First-principles data

When Mg2InSbTe2 (space group P3m1) (start: r²SCAN, carriers: holes) is calculated with G0W0@r2SCAN, with spin-orbit coupling where it matters, at 300 K, the G0W0 hole density-of-states effective mass is 0.52 mₑ. When Pb2CSn (space group Ama2) (+1% biaxial strain in the (001) plane) is calculated with r2SCAN, the length of lattice vector a is 3.719 Å, the cell parameter along the b axis is 10.80 Å, the lattice parameter c is 10.62 Å, the calculated density is 8.486 g/cm³, the ⟨d_NN⟩ is 2.227 Å and the min. Sn–1NN distance is 2.143 Å. When Y3Co2Ga9 (space group Immm) is calculated with r2SCAN, the partial DOS of Y 4d states at E_F per eV and Y atom is 0.25, the partial DOS of Co 3d states at E_F per eV and Co atom is 0.42, the partial DOS of Ga 4s states at E_F per eV and Ga atom is 0.014 and the partial DOS of Ga 4p states at E_F per eV and Ga atom is 0.094. When La3Cu4Al4 (space group I-43m) is calculated with PBEsol, the length of lattice vector a is 7.591 Å, the calculated density is 5.913 g/cm³, the ⟨d_NN⟩ is 2.576 Å and the average distance d_avg from Al to the 4 nearest atoms is 2.516 Å. Experiment gives Fe3Sn (P63/mmc) a net moment of 1.7 μB/atom (at 2 K, by SQUID magnetometry, on a single crystal). When Fe3Sn (space group P63/mmc) (-0.5% biaxial strain in the (10-10) plane) is calculated with r2SCAN, the total magnetic moment per atom is 1.98 μB per atom. We ran r2SCAN on HgZn3S4 (space group P3m1) (-2% biaxial strain in the (0001) plane) and found that its calculated minimum direct band gap is 1.197 eV. In experiments on Al0.5In0.5N (alloy, wurtzite, P63mc), the optical gap is 2.56 eV (film, sputtered on sapphire, degenerate n-type 10^20-10^21 cm-3, Burstein-Moss shifted). When InAlN2 (space group Pmm2) is calculated with PBEsol, the calculated bandgap energy is 0.90 eV. When Hg4SiSe6 (space group Cc) is calculated with r2SCAN+rVV10 shifted to the HSE06 gap, the long-wavelength index of refraction is 3.08, the electronic dielectric constant is 9.49, the refractive index at 589 nm is 3.21, the zero-frequency electronic birefringence Δn(0) is 0.107, the Δn(589 nm) is 0.182 and the direct optical absorption onset E_onset at 1 μm⁻¹ is 0.78 eV. When Mg2CdS3 (space group Fdd2) is calculated with r2SCAN+rVV10, the min ω_opt(Γ) is 42 cm-1 and the maximum zone-center phonon frequency with LO-TO splitting is 412 cm-1. When Zn3Ga2Te6 (space group C2) is calculated with r2SCAN+rVV10, the shortest Ga–Te distance is 2.60 Å and the shortest Zn–Te distance is 2.60 Å. We ran r2SCAN on MgHgO2 (space group C2/c) (at 600 K) and found that its 50% thermal conductivity accumulation frequency is 70 cm-1 and its 90% thermal conductivity accumulation frequency is 212 cm-1. When an Al-on-Zr substitution in Zr2SeS3 (space group C2/m) (site 4i at 0.25 0 0.12, in the growth that favours it most) is calculated with r2SCAN+rVV10 with HSE06 band edges (remark: further charges may be stable), the formation energy at the VBM for charge state +1 is 2.04 eV, the formation energy at the VBM for charge state 0 is 1.59 eV and the formation energy at the VBM for charge state -1 is 1.76 eV.